r2SCAN gives Ga8 Pt6 Zn1 [R-3, No. 148] a shear modulus μ of 49.9 GPa, a Young's modulus (Y) of 135 GPa, a Poisson's ratio ν of 0.36, a density of 12.2 g/cm³, a modulus of hydrostatic compression of 157 GPa and a universal elastic anisotropy (A_U) of 0.15.

HSE06 predicts that the O8 Se1 Te3 (100) surface [P-1, No. 2] (top layer O, then O and Te, from the bulk band edges) has a surface ionization potential (IP) of 7.07 eV.

r²SCAN+rVV10 predicts that Bi12 Ca1 Pt4 [Im-3, No. 204] has an intensity reflection coefficient at 450 nm of 59 %, an intensity reflection coefficient at 550 nm of 61 %, an intensity reflection coefficient at 633 nm of 63 % and an intensity reflection coefficient at 650 nm of 63 %.

r²SCAN+rVV10 gives Bi5 La3 Y1 [P6_3/mcm, No. 193] an elastic stiffness constant C11 of 102 GPa, an elastic stiffness constant C12 of 44.7 GPa, an elastic stiffness constant C13 of 30.9 GPa, an elastic stiffness constant C33 of 101 GPa and an elastic stiffness constant C44 of 26.7 GPa.

r²SCAN+U gives Ca3 O4 V1 [Pm-3m, No. 221] a shear modulus μ of 89 GPa and a Young's modulus (Y) of 216 GPa.

r2SCAN gives Ca2 Pd4 Si3 [Cmce, No. 64] a perceptual lightness L* of 80, a CIELAB a* (+ red, − green) of -1, a b* (CIELAB color) of 11 and a C*_ab of 11.

r2SCAN gives Ag1 O9 P3 Sr1 [P-1, No. 2] a shear modulus μ of 24.3 GPa, a Young's modulus (Y) of 64.2 GPa, a Poisson's ratio ν of 0.32, a density of 3.81 g/cm³, a modulus of hydrostatic compression of 54.9 GPa and a universal elastic anisotropy (A_U) of 1.3.

r2SCAN predicts that Ge2 O7 Sr3 [I4/mmm, No. 139] has a number of 4s electrons per germanium atom in filled states of 0.6, an occupied Ge 4s band centre relative to the VBM of -7.97 eV, a number of 4p electrons per germanium atom in filled states of 0.9, an occupied Ge 4p band centre relative to the VBM of -4.82 eV, a number of 2p electrons per oxygen atom in filled states of 5.2 and an occupied O 2p band centre relative to the VBM of -2.08 eV.

r2SCAN gives Al1 Fe1 Ru1 V1 [F-43m, No. 216] a F_vib including zero-point energy at 50 K of 49 meV per atom, a F_vib including zero-point energy at 100 K of 48 meV per atom, a F_vib including zero-point energy at 200 K of 38 meV per atom, a F_vib including zero-point energy at 298 K of 20 meV per atom, a F_vib including zero-point energy at 600 K of -77 meV per atom and a F_vib including zero-point energy at 1000 K of -263 meV per atom.

r2SCAN gives Au3 Ca2 Ga4 Pt1 [P-4m2, No. 115] a main component V_zz of the EFG tensor at Ca of 0.77 ×10²¹ V/m², an EFG asymmetry (Ca) of 0.33, a Ca NQCC (absolute value) of 0.763 MHz and a highest zero-field quadrupole resonance frequency of the Ca nuclei of 0.162 MHz.

r²SCAN+rVV10 gives cubic BP (100)/cubic Bi12GeO20 (100) a minimum interfacial distance of 1.29 Å.

r2SCAN gives Ba3 O9 Sn2 Zr1 [P-3m1, No. 164] a bulk modulus B_0 of 161 GPa.

r²SCAN+rVV10 gives La4RuTe3 [P2/c] a cell volume per atom of 32.9 A^3/atom.

r²SCAN+rVV10 predicts that Ag3 Cl6 Pu1 [R-3, No. 148] has an electron effective mass m* of 30.00 m0.

r2SCAN predicts that Mo3 Pt1 Rh6 [P2_1/m, No. 11] has a computed band gap with SOC of 0.00 eV.

SevenNet-0 (machine-learned potential) gives Ca4 Li1 N6 P3 [Im-3m, No. 229] a longitudinal wave velocity of the polycrystalline aggregate of 5.742 km s⁻¹, a polycrystalline transverse sound velocity of 2.707 km s⁻¹ and a θ_D from elastic constants of 375.9 K.

r²SCAN+SOC gives Al3 As1 Te3 [Cm, No. 8] (remark: The undoped crystal's own electrons and holes change the coefficient by 10 μV/K or more up to 10¹⁹ per cm³ at 900 K, and the second set's often at heavier doping and lower temperature too. Those values hang on the gap, and on giving electrons and holes the same relaxation time. r2SCAN usually makes a gap too narrow. HSE06 gives these bands a gap of 1.13 eV) an undoped thermopower S at 600 K with relaxation time inversely proportional to the DOS of -514 μV/K and an undoped thermopower S at 900 K with relaxation time inversely proportional to the DOS of -320 μV/K.

r²SCAN with HSE06 band edges gives titanium substituting for aluminum in kyanite (Al2SiO5) (2i site at (0.45, 0.7, 0.7), under the growth conditions most favorable for the defect) a defect formation energy ΔH_D,q (q = +1, E_F = E_V) of -3.19 eV, a defect formation energy ΔH_D,q (q = -1, E_F = E_V) of 6.88 eV, a defect formation energy ΔH_D,q (q = -2, E_F = E_V) of 14.93 eV and a defect formation energy ΔH_D,q (q = -3, E_F = E_V) of 22.48 eV.

r²SCAN+rVV10 gives Ba4TiSb4 [P42/nmc] a phonon cutoff frequency of 270 cm-1, a highest zone-center longitudinal optical phonon frequency of 269 cm-1, a phonon band center of 100 cm-1, a Debye temp. (from avg. phonon frequency) of 192 K, a maximum phonon gap of 100 cm-1 and an energy of zero-point lattice vibrations of 18.6 meV per atom.

Experiment gives unstrained ZnS (P63mc) a volume of 19.81 Å³/atom (diffraction). PBEsol predicts that wurtzite zinc sulphide (-1.5% (11-20) biaxial strain) has a cell volume per atom of 18.9 A^3/atom.

r2SCAN gives a random alloy of Al3.75Ir0.25C3 [R-3m] an E_mix of 62.9 meV per atom, a regular-solution interaction parameter of 1.878 eV per shared site, a total spin moment per atom of 0.00 μB/atom, a density of 3.79 g/cm³ and a relative volume of mixing ΔV_mix/V_Vegard of 0.6 %.

r²SCAN+rVV10 predicts that W (110) (Pm-3n)/orthorhombic Ca2GeO4 (100) (remark: this method failed a lab check: work of separation) has a separation work of 2.01 J/m².

r²SCAN+rVV10 gives I8 Rb2 Tc1 Tl1 [P2/m, No. 10] a formation energy relative to the convex hull of 107 meV per atom, an energy of cohesion of 2.57 eV per atom, a density of 4.87 g/cm³ and a formation energy per atom including spin-orbit coupling of -0.701 eV per atom.

r2SCAN gives a neutral carbon vacancy defect in C2 Hf1 Nb2 [Immm, No. 71] (in the carbon-rich limit) a formation energy before relaxation of 2.76 eV and a change in total magnetic moment of 0.0 μB.

r2SCAN predicts that Fe4 P12 Yb1 [Im-3, No. 204] has a σ_abs/V for a small spherical nanoparticle in water at λ = 400–700 nm of 4.4 μm²/μm³ and a σ_abs/V for a small spherical nanoparticle in water at λ = 700–1350 nm of 1.8 μm²/μm³.

r²SCAN+rVV10 gives LiTlHgTe2 [C2/m] an occupied Te 5s band centre relative to the VBM of -10.62 eV, a number of 5p electrons per tellurium atom in filled states of 4.8 and an occupied Te 5p band centre relative to the VBM of -1.79 eV.

HSEsol gives As2 Mg2 Y1 [P-3m1, No. 164] a DOS near E_F (about ±0.2 eV) of 0.279 states/eV per atom.

r²SCAN+U predicts that K1 Mn1 O4 Sr1 [P2_12_12_1, No. 19] has an average Bader volume of K of 18.2 Å³, an average Bader volume of Sr of 16.6 Å³, an average Bader volume of Mn of 7.5 Å³ and an average Bader volume of O of 15.9 Å³.

HSE06 predicts that Au1 Pt2 Zn3 [P4/mmm, No. 123] has a bulk modulus B_0 of 155 GPa.

r2SCAN predicts that Dy2Co3Ga9 [Cmcm] has a number of 5d electrons per dysprosium atom in filled states of 2.4, an occupied Dy 5d band center relative to the Fermi level of -2.80 eV, a number of 3d electrons per cobalt atom in filled states of 8.0, an occupied Co 3d band center relative to the Fermi level of -1.45 eV, a number of 4s electrons per gallium atom in filled states of 1.0 and an occupied Ga 4s band center relative to the Fermi level of -6.65 eV.

r2SCAN gives the AlGaN2 (10-10)/NiAs2 interface an energy per unit interface area of 2.19 J/m².

r2SCAN predicts that Cd1 K2 Pb1 [Cmcm, No. 63] (calculated at 300 K) has a phonon frequency at which cumulative κ_lat reaches 50% of the total of 21 cm-1 and a phonon frequency at which cumulative κ_lat reaches 90% of the total of 80 cm-1.